Computed values

With r²SCAN, we obtain for MgSi5 (No. 11) a V/N of 19.8 A^3/atom.
Calculations on ScMgIn2 (No. 63) with r²SCAN yield a nearest-neighbour bond length d(Sc–In) of 3.08 angstrom and a nearest-neighbour bond length d(Mg–In) of 3.09 angstrom.
With HSE, we obtain for the (010) surface of In2Ga3P4As (Cm) (8.0 Å film) a calculated energy band gap of 1.87 eV.
With r²SCAN, we obtain for Rb2TlMgF5 (No. 71) a hole effective mass along the b axis of 0.93 m_e and an a-axis hole effective mass of 5.2 m_e.
Calculations on RbMnMo2O8 (No. 12) with r2SCAN+U shifted to the HSE06 gap yield a RI (long-wavelength limit) of 1.87, a high-frequency dielectric constant ε∞ of 3.49, an index of refraction n for 589 nm light of 1.92, a long-wavelength refractive-index anisotropy of 0.038, a refractive-index anisotropy at 589 nm of 0.047 and an Abbe number of 26.
With r2SCAN with HSE06 band edges, we obtain for Ge(100) contacted by Nb an Ec − EF at the interface of 0.49 eV and an EF − Ev at the interface of 0.16 eV.
With MS2, we obtain for cubic BaF2 a stiffness matrix element C33 of 92.5 GPa, a stiffness matrix element C44 of 25.6 GPa and a stiffness matrix element C66 of 25.6 GPa. In the lab, it shows a C44 of 25.42 GPa.
Calculations on Rb2Co2PtS4 (No. 69) with r²SCAN yield a size of the spin moment per cobalt atom with spin-orbit interaction included of 1.11 μB.
Calculations on LiRh (No. 187) with r²SCAN yield a density of states within about 0.2 eV of the Fermi energy of 0.811 states/eV per atom, an isotropically averaged Drude plasma energy of 7.277 eV, a bare in-plane plasma frequency ωp,ab of 8.901 eV, a (ρλ)_avg over directions of 7.338 10⁻¹⁶ Ω m² and a resistivity–mean free path product in the basal plane of 4.907 10⁻¹⁶ Ω m².
Calculations on NaTl2InI4 (P2/m) with r2SCAN+rVV10 yield an average Bader charge of Na of 0.87 e, an average Bader charge of Tl of 0.58 e, an average Bader charge of In of 0.62 e and an average Bader charge of I of -0.67 e.
Calculations on ordered Al0.5In0.25Ga0.25P0.25Sb0.75 (No. 38) with GGA-PBEsol yield a calculated energy band gap of 0.00 eV.
Calculations on Na3Ga3Te2O12 garnet with r²SCAN yield a bulk modulus divided by modulus of rigidity of 1.80, a longitudinal elastic wave velocity (vl) of 6.26 km/s, a shear sound velocity of 3.53 km/s, a vm of 3.93 km/s, a Debye temperature θD of 514 K and a minimum phonon thermal conductivity of 1.4 W/(m K).